DFT results

| crystal | symmetry | theory | result | experimental value |
|---|---|---|---|---|
| Ca2TiReO6 | P2_1/m, no. 11 | r2SCAN meta-GGA | TN 400 K; magnetic ordering temperature in the mean-field approximation 809 K; TCW -749 K; spin-wave bandwidth 183 meV; maximum magnon velocity 100 km s⁻¹; lowest spin-wave speed c_min 33 km s⁻¹ | - |
| Ba2CaCu2ZnO6 | P4/mmm, no. 123 | r2SCAN meta-GGA | TN 210 K; magnetic ordering temperature in the mean-field approximation 379 K; TCW -323 K; spin-wave bandwidth 545 meV; maximum magnon velocity 150 km s⁻¹; lowest spin-wave speed c_min 5.2 km s⁻¹ | - |
| VNi5Al4 | P4/mmm, no. 123 | r2SCAN meta-GGA | TN 155 K; magnetic ordering temperature in the mean-field approximation 318 K; TCW 318 K; spin-wave bandwidth 145 meV | - |
| Fe3BO6 | Pnma | r2SCAN+U | TN 419 K; magnetic ordering temperature in the mean-field approximation 761 K; TCW -891 K; spin-wave bandwidth 110 meV; maximum magnon velocity 14 km s⁻¹; lowest spin-wave speed c_min 6.6 km s⁻¹ | Néel temperature 508 K |
| BaCoF4 | Cc | r2SCAN+U | TN 33 K; magnetic ordering temperature in the mean-field approximation 83 K; TCW -85 K; spin-wave bandwidth 14 meV; maximum magnon velocity 7.2 km s⁻¹ | BaCoF4 (Cmc21): Néel temperature 69.6 K (neutron diffraction) |
| K2TlVCl6 | P-1, no. 2 | r2SCAN+U+rVV10 | TN 2.6 K; magnetic ordering temperature in the mean-field approximation 3.4 K; TCW 0.80 K; spin-wave bandwidth 1.2 meV; maximum magnon velocity 0.39 km s⁻¹; lowest spin-wave speed c_min 0.31 km s⁻¹ | - |
| CrGeVO6 | P4_2nm, no. 102 | r2SCAN+U | TN 13 K; magnetic ordering temperature in the mean-field approximation 17 K; TCW 0.75 K; spin-wave bandwidth 3.6 meV; maximum magnon velocity 1.4 km s⁻¹; lowest spin-wave speed c_min 0.79 km s⁻¹ | - |
| C8H5Mn2NO8 | P-1, no. 2 | r2SCAN+rVV10 | TN 9.9 K; magnetic ordering temperature in the mean-field approximation 35 K; TCW -40 K | - |
| AgHg3Cl8 | P-1, no. 2 | r2SCAN+rVV10 | TN 25 K; magnetic ordering temperature in the mean-field approximation 59 K; TCW -59 K; spin-wave bandwidth 31 meV; maximum magnon velocity 25 km s⁻¹ | - |
| Li5OsO5 | C2/m | r2SCAN meta-GGA | TN 157 K; magnetic ordering temperature in the mean-field approximation 771 K; TCW -674 K; spin-wave bandwidth 170 meV; maximum magnon velocity 97 km s⁻¹ | - |
| Ba2MoO4 | Immm | r2SCAN meta-GGA | TN 283 K; magnetic ordering temperature in the mean-field approximation 700 K; spin-wave bandwidth 290 meV; maximum magnon velocity 66 km s⁻¹ | - |
| BiFeO4 | Cmmm | r2SCAN meta-GGA | TN 160 K; spin-wave bandwidth 41 meV | - |
| HfCoPtZn | F-43m, no. 216 | r2SCAN meta-GGA | TN 489 K; magnetic ordering temperature in the mean-field approximation 647 K; spin-wave bandwidth 488 meV; maximum magnon velocity 83 km s⁻¹ | - |
| FeSc(AsO4)2 | I-4m2 | r2SCAN+U | TN 42 K; magnetic ordering temperature in the mean-field approximation 77 K; TCW -72 K; spin-wave bandwidth 8.1 meV; maximum magnon velocity 5.5 km s⁻¹; lowest spin-wave speed c_min 0.94 km s⁻¹ | - |
| Rb2OsBr2Cl4 | Fmmm, no. 69 | r2SCAN+rVV10 | TN 63 K; magnetic ordering temperature in the mean-field approximation 84 K; TCW -84 K; spin-wave bandwidth 22 meV; maximum magnon velocity 16 km s⁻¹; lowest spin-wave speed c_min 9.8 km s⁻¹ | - |
| K2Co(HPO3)2·2H2O | C2/m, no. 12 | r2SCAN+U | TN 1.9 K; magnetic ordering temperature in the mean-field approximation 5.0 K; TCW -5.1 K; spin-wave bandwidth 0.87 meV; maximum magnon velocity 0.60 km s⁻¹ | - |
| BiFeF6 | R-3, no. 148 | r2SCAN+U | TN 14 K; magnetic ordering temperature in the mean-field approximation 18 K; TCW -27 K; spin-wave bandwidth 2.3 meV; maximum magnon velocity 1.6 km s⁻¹; lowest spin-wave speed c_min 1.2 km s⁻¹ | - |
| RbTcHCl6 | P1, no. 1 | r2SCAN+rVV10 | TN 23 K; magnetic ordering temperature in the mean-field approximation 33 K; TCW -35 K; spin-wave bandwidth 5.8 meV; maximum magnon velocity 3.6 km s⁻¹; lowest spin-wave speed c_min 2.4 km s⁻¹ | - |
| rutile-type vanadium(II) fluoride | - | r2SCAN+U | TN 4.1 K; magnetic ordering temperature in the mean-field approximation 30 K; TCW -20 K | Néel temperature 7 K, Curie-Weiss temperature -80 K (tetragonal) |
| Fr2MoOCl5 | I4mm | r2SCAN+U+rVV10 | TN 2.7 K; magnetic ordering temperature in the mean-field approximation 6.4 K; TCW -6.8 K; spin-wave bandwidth 3.4 meV; maximum magnon velocity 2.6 km s⁻¹ | - |
| BiFe(AsO4)2 | I-4m2, no. 119 | r2SCAN+U | TN 28 K; magnetic ordering temperature in the mean-field approximation 47 K; TCW -40 K; spin-wave bandwidth 5.0 meV; maximum magnon velocity 3.5 km s⁻¹; lowest spin-wave speed c_min 0.84 km s⁻¹ | - |